Simulation summary

We ran r2SCAN+rVV10 shifted to the HSE06 gap on C5H9GdN2O8 (C2221) and found that its RI at 589 nm (along a) is 1.61, its index of refraction for b-polarized light (589 nm) is 1.63 and its refractive index for 589 nm light polarised parallel to the c-axis is 1.57.
We ran r2SCAN+rVV10 shifted to the HSE06 gap on Cs2KNaS2 (Ibam) and found that its RI at 589 nm (along a) is 1.97, its index of refraction for b-polarized light (589 nm) is 1.99 and its refractive index for 589 nm light polarised parallel to the c-axis is 1.96.
We ran r2SCAN shifted to the HSE06 gap on Cu3MoO3F3 (R3) and found that its n_⊥c (λ = 589 nm) is 4.41 and its refractive index for 589 nm light polarised parallel to the c-axis is 3.24.
We ran r2SCAN+U shifted to the HSE06 gap on La2NiScO6 (P21/c) and found that its n at 589 nm along the indicatrix axis 45° from the crystallographic c axis is 2.14, its index of refraction for b-polarized light (589 nm) is 2.41 and its refractive index at 589 nm for light polarized at 11° to a is 2.46.
When MgCdSn2P4 (I-4) is calculated with r2SCAN+rVV10 shifted to the HSE06 gap, the n_⊥c (λ = 589 nm) is 3.49 and the refractive index for 589 nm light polarised parallel to the c-axis is 3.50.
We ran r2SCAN+rVV10 shifted to the HSE06 gap on C5H14AsNO4 (P21) and found that its n at 589 nm along the indicatrix axis 4° from the crystallographic c axis is 1.58, its index of refraction for b-polarized light (589 nm) is 1.59 and its refractive index (589 nm, nearly ⊥ bc plane) is 1.61.
We ran r2SCAN shifted to the HSE06 gap on Y3AmS6 (P21/m) and found that its RI at 589 nm (close to the ab-plane normal) is 1.98, its index of refraction for b-polarized light (589 nm) is 2.15 and its refractive index at 589 nm for light polarized at 4° to a is 2.67.
When La2MgS4 (I-42d) is calculated with r2SCAN shifted to the HSE06 gap, the n_⊥c (λ = 589 nm) is 2.68 and the refractive index for 589 nm light polarised parallel to the c-axis is 2.72.
When B6P (R-3m) is measured, the refractive index is 2.8 (at 589 nm, in the basal plane, 300 K). We ran r2SCAN shifted to the HSE06 gap on B6P (R-3m) and found that its n_⊥c (λ = 589 nm) is 2.72 and its refractive index for 589 nm light polarised parallel to the c-axis is 2.77.
We ran r2SCAN+rVV10 shifted to the HSE06 gap on SrH4P2O6 (P-1) and found that its n at 589 nm along the indicatrix axis 53° from the crystallographic c axis is 1.57, its n at 589 nm along the indicatrix axis 43° from the crystallographic c axis is 1.61 and its refractive index for 589 nm light polarised at an angle of 25° to the b-axis is 1.63.
We ran r2SCAN+U shifted to the HSE06 gap on LiFeV(P2O7)2 (P1) and found that its refractive index for 589 nm light polarised at an angle of 50° to the b-axis is 1.73, its n at 589 nm along the indicatrix axis 28° from the crystallographic c axis is 1.80 and its refractive index at 589 nm for light polarized at 34° to a is 1.84.
When CaPdTeO6 (P-31c) is calculated with r2SCAN shifted to the HSE06 gap, the n_⊥c (λ = 589 nm) is 2.31 and the refractive index for 589 nm light polarised parallel to the c-axis is 2.04.
When La2TiVS6 (P21/c) is calculated with r2SCAN shifted to the HSE06 gap, the RI at 589 nm (close to the ab-plane normal) is 0.99, the index of refraction for b-polarized light (589 nm) is 1.86 and the refractive index at 589 nm for light polarized at 3° to a is 2.17.
In experiments on Li2SO4·H2O (P21), the refractive index is 1.465 (at 589 nm, least principal value, sodium D line). We ran r2SCAN shifted to the HSE06 gap on Li2SO4·H2O (P21) and found that its refractive index at 589 nm for light polarized at 40° to a is 1.50, its n at 589 nm along the indicatrix axis 23° from the crystallographic c axis is 1.51 and its index of refraction for b-polarized light (589 nm) is 1.52.
We ran r2SCAN shifted to the HSE06 gap on AgInGeO4 (I-4) and found that its n_⊥c (λ = 589 nm) is 1.90 and its refractive index for 589 nm light polarised parallel to the c-axis is 1.85.
We ran r2SCAN+rVV10 shifted to the HSE06 gap on Y2SnTe4 (C2/m) and found that its RI at 589 nm (close to the ab-plane normal) is 3.86, its index of refraction for b-polarized light (589 nm) is 4.51 and its refractive index at 589 nm for light polarized at 9° to a is 4.63.